DFT results

Calculations on intermetallic NbPd2 [Immm, no. 71] with r2SCAN, quasi-harmonic to first order, at constant pressure, with the electrons' part, if any yield a heat capacity at constant pressure at 300 K by r2SCAN of 74.1 J/(mol K).
With r2SCAN, quasi-harmonic to first order, at constant pressure, with the electrons' part, if any, we obtain for B3O3N [R32, no. 155] a heat capacity at constant pressure at 300 K by r2SCAN of 82.6 J/(mol K).
Calculations on TaMoN (tantalum molybdenum nitride) [P4/nmm, no. 129] with r2SCAN, quasi-harmonic to first order, at constant pressure, with the electrons' part, if any yield a heat capacity at constant pressure at 300 K by r2SCAN of 62.4 J/(mol K).
Calculations on NaN3 (sodium nitride) [R-3m, no. 166] with r2SCAN, quasi-harmonic to first order, at constant pressure, with the electrons' part, if any yield a heat capacity at constant pressure at 300 K by r2SCAN of 74.0 J/(mol K). Measurements on it find a heat capacity of 80 J/(mol K) (298 K).
With r2SCAN, quasi-harmonic to first order, at constant pressure, with the electrons' part, if any, we obtain for intermetallic Ni3Zn [Pm-3m, no. 221] a heat capacity at constant pressure at 300 K by r2SCAN of 96.8 J/(mol K).
With r2SCAN, quasi-harmonic to first order, at constant pressure, with the electrons' part, if any, we obtain for intermetallic Tm2In3 [P4/m, no. 83] a heat capacity at constant pressure at 300 K by r2SCAN of 128.0 J/(mol K).
Calculations on Hf2Se3 (hafnium selenide) [Cc, no. 9] with r2SCAN, quasi-harmonic to first order, at constant pressure, with the electrons' part, if any yield a heat capacity at constant pressure at 300 K by r2SCAN of 122.0 J/(mol K).
With r2SCAN, quasi-harmonic to first order, at constant pressure, with the electrons' part, if any, we obtain for Be2SnSiP4 [I-4, no. 82] a heat capacity at constant pressure at 300 K by r2SCAN of 157.6 J/(mol K).
Calculations on ordered In0.2Al0.8P [I-4, no. 82] with r2SCAN+rVV10, quasi-harmonic to first order, at constant pressure, with the electrons' part, if any yield a heat capacity at constant pressure at 300 K by r2SCAN of 41.8 J/(mol K).
Calculations on K2LiAlAs2 (potassium lithium aluminum arsenide) [Ibam, no. 72] with r2SCAN+rVV10, quasi-harmonic to first order, at constant pressure, with the electrons' part, if any yield a heat capacity at constant pressure at 300 K by r2SCAN of 141.6 J/(mol K).
Calculations on NaGaTe2 [I4/mcm] with r2SCAN+rVV10, quasi-harmonic to first order, at constant pressure, with the electrons' part, if any yield a heat capacity at constant pressure at 300 K by r2SCAN of 100.8 J/(mol K).
Calculations on SiB6CP6 [R3m] with r2SCAN+rVV10, quasi-harmonic to first order, at constant pressure, with the electrons' part, if any yield a heat capacity at constant pressure at 300 K by r2SCAN of 203 J/(mol K).
Calculations on Mn3Co8Si5 (manganese cobalt silicide) [Pm-3m, no. 221] with r2SCAN, quasi-harmonic to first order, at constant pressure, with the electrons' part, if any yield a heat capacity at constant pressure at 300 K by r2SCAN of 355 J/(mol K).
Calculations on GdNbO4 [C2/c] with r2SCAN, quasi-harmonic to first order, at constant pressure, with the electrons' part, if any yield a heat capacity at constant pressure at 300 K by r2SCAN of 117.0 J/(mol K).
Calculations on Mg7Be5Si6O24 [P1, no. 1] with r2SCAN, quasi-harmonic to first order, at constant pressure, with the electrons' part, if any yield a heat capacity at constant pressure at 300 K by r2SCAN of 651 J/(mol K).
Calculations on intermetallic Ba6Mg23 [Fm-3m, no. 225] with r2SCAN, quasi-harmonic to first order, at constant pressure, with the electrons' part, if any yield a heat capacity at constant pressure at 300 K by r2SCAN of 719 J/(mol K).
With r2SCAN, quasi-harmonic to first order, at constant pressure, with the electrons' part, if any, we obtain for Ta4MoC4 (tantalum molybdenum carbide) [I4/m, no. 87] a heat capacity at constant pressure at 300 K by r2SCAN of 170.1 J/(mol K).
Calculations on B6O [R-3m] with r2SCAN, quasi-harmonic to first order, at constant pressure, with the electrons' part, if any yield a heat capacity at constant pressure at 300 K by r2SCAN of 72.1 J/(mol K). As measured, B0.857143O0.142857 (alloy, R-3m) has a heat capacity of 10.24 J/(mol K) (298.15 K, calorimetric data of Tsagareishvili et al.).
Calculations on rock-salt TaC with r2SCAN, quasi-harmonic to first order, at constant pressure, with the electrons' part, if any yield a heat capacity at constant pressure at 300 K by r2SCAN of 38.0 J/(mol K). When it is measured, the heat capacity is 36.8 J/(mol K) (298.15 K).
With r2SCAN, quasi-harmonic to first order, at constant pressure, with the electrons' part, if any, we obtain for AlTaO4 [I41md] a heat capacity at constant pressure at 300 K by r2SCAN of 106.8 J/(mol K). In experiments on AlTaO4 (C2/m), the heat capacity is 97.08 J/(mol K) (polycrystal, 273 K, DSC).
With r2SCAN, quasi-harmonic to first order, at constant pressure, with the electrons' part, if any, we obtain for CuSn2As3 (copper tin arsenide) [Cc, no. 9] a heat capacity at constant pressure at 300 K by r2SCAN of 143.4 J/(mol K).
Calculations on BaGd2O4 [Pnma] with r2SCAN, quasi-harmonic to first order, at constant pressure, with the electrons' part, if any yield a heat capacity at constant pressure at 300 K by r2SCAN of 154.0 J/(mol K).
Calculations on CsVN2 (cesium vanadium nitride) [Fd-3m, no. 227] with r2SCAN, quasi-harmonic to first order, at constant pressure, with the electrons' part, if any yield a heat capacity at constant pressure at 300 K by r2SCAN of 78.8 J/(mol K).
Calculations on monoclinic SrBiO3 with r2SCAN, quasi-harmonic to first order, at constant pressure, with the electrons' part, if any yield a heat capacity at constant pressure at 300 K by r2SCAN of 110.5 J/(mol K).